When Ca₂Au₂SbP in P3m1 is calculated with r2SCAN, the volume is 23.3 Å³ per atom.
When Sc₃TaN₄ in Pm3̄m is calculated with r2SCAN, the volume is 11.0 Å³ per atom.
We ran HSE06 on MgO in R3m and found that its volume is 11.8 Å³ per atom. Experiment gives MgO (Fm-3m) a volume of 9.35 Å³/atom (300 K, diffraction).
When Fe₃Co₂ in R3̄m is calculated with r2SCAN, the volume is 11.4 Å³ per atom.
We ran r2SCAN on Ag₂Cu₂NpS₄ in C2/m and found that its volume is 19.2 Å³ per atom.
We ran r2SCAN on WMo3 in Ibam and found that its volume is 16.1 Å³ per atom.
We ran PBEsol on K₂ScInO₄ in P6̄m2 and found that its volume is 14.0 Å³ per atom.
When CuHg₂InTeS₃ in P1 is calculated with LDA, the volume is 24.4 Å³ per atom.
We ran r2SCAN+rVV10 on RbNaMg₂As₂ in P4mm and found that its volume is 26.4 Å³ per atom.
We ran r2SCAN+rVV10 on RhIn3 in P42/mnm and found that its volume is 21.9 Å³ per atom.
We ran HSE06 on TiRhCu2 in I4/mmm and found that its volume is 13.1 Å³ per atom.
When MgRhPt₂ in P4/mmm is calculated with r2SCAN, the volume is 14.8 Å³ per atom.
We ran HSE06 on body-centered cubic Li (-1.2% uniaxial strain along [001]) and found that its volume is 20.8 Å³ per atom. When unstrained Li (Im-3m) is measured, the volume is 21.05 Å³/atom (20 K, diffraction).
We ran PBE0 on CaGaGeH in P3m1 and found that its volume is 17.6 Å³ per atom. Experimentally, it has a volume of 17.90 Å³/atom (diffraction).
We ran BEEF-vdW on HfZrCo₂Zn in C2 and found that its volume is 15.8 Å³ per atom.
We ran r2SCAN+rVV10 on YBi₂SbTe₆ in C2/m and found that its volume is 34.5 Å³ per atom.
We ran r2SCAN+rVV10 on CuInHfTe2Se in Cmcm and found that its volume is 25.2 Å³ per atom.
We ran PBEsol on Mg₂SeTe in I4̄2d and found that its volume is 29.5 Å³ per atom.
We ran r2SCAN+rVV10 on LaPtSb in F-43m and found that its volume is 26.3 Å³ per atom.
When Ag₂HgSiSe₄ in Pmn2₁ is calculated with HSE06, the volume is 26.0 Å³ per atom.
When Sr₃PbBr₆Cl₂ in C2/m is calculated with r2SCAN+rVV10, the volume is 35.3 Å³ per atom.
When Sc₂PtGe₂ in P4/mbm is calculated with r2SCAN, the volume is 17.7 Å³ per atom.
We ran PET-OMat-S+D3(BJ) (machine-learned potential) on HfSe₂ in R3̄m (at 2 GPa) and found that its volume is 23.7 Å³ per atom.
When CrZnP₂ in P6₃/mmc is calculated with r2SCAN, the volume is 15.1 Å³ per atom.
We ran r2SCAN+rVV10 on Tl₂PdHg₂Cl₈ in C2/m and found that its volume is 26.1 Å³ per atom. When Tl2PdHg2Cl8 (C2/m) is measured, the volume is 27.05 Å³/atom (diffraction).
When ZrTe₃ in P2₁/m is calculated with vdW-DF-cx, the volume is 28.3 Å³ per atom. Experimentally, it has a volume of 28.95 Å³/atom (293 K, diffraction).
When YCu₂Zn₅ in Immm is calculated with r2SCAN, the volume is 15.8 Å³ per atom.
When MgCuAu₆ in P4/mmm is calculated with r2SCAN, the volume is 16.7 Å³ per atom.
When HfZr2SiC4 in P3m1 is calculated with PBEsol, the volume is 14.6 Å³ per atom.
When Ru₂TaIn in Fm3̄m is calculated with r2SCAN, the volume is 15.8 Å³ per atom.
We ran HISS on TlYTe₂ in R3m and found that its volume is 35.1 Å³ per atom.
When MoFeAl in I4mm is calculated with r2SCAN, the volume is 13.5 Å³ per atom.